Simulation summary

NaKSeO4 [I-4, #82] by HSE -> calculated band gap 5.87 eV
GaAgTe2 [I-42d, #122] by HSE -> calculated band gap 1.19 eV [lab value: band gap 1.32 eV]
Pb6SSe4Te [P3m1, #156], (0001)-plane biaxial strain: +2.4%, cell clamped out of plane by HSE -> calculated band gap 0.95 eV
Cs2NaTi3F12 [R-3m] by HSE -> calculated band gap 3.19 eV
MoNb5Ti2 [I4/mmm, #139] by r²SCAN -> calculated band gap 0.00 eV
Bi3CmRu4O14 [R-3m, #166] by HSE -> calculated band gap 0.62 eV
BeSe2 [Pnnm, #58] by PBE0 -> calculated band gap 1.87 eV
ZrMgN2 [R-3m, #166] by GW (G0W0 from r2SCAN) -> calculated band gap 1.86 eV
Rh2WMg [P4/mmm, #123] by r²SCAN -> calculated band gap 0.00 eV
HfAc3Rb3O8 [R-3m, #166] by r²SCAN -> calculated band gap 2.92 eV
VLi2O2F [C2/m, #12] by r2SCAN+U -> calculated band gap 1.13 eV
GaAuTi [F-43m, #216], at the lattice parameters of HfAuGa by HSE -> calculated band gap 0.88 eV
Fe4S5 [P4/n, #85] by HSE -> calculated band gap 2.33 eV
Sr2CaSnO [P4/mmm] by HSE -> calculated band gap 0.00 eV
TaCsSBr4 [C2, #5] by HSE -> calculated band gap 3.07 eV
Ta4GaC3 [P63/mmc] by r²SCAN -> calculated band gap 0.00 eV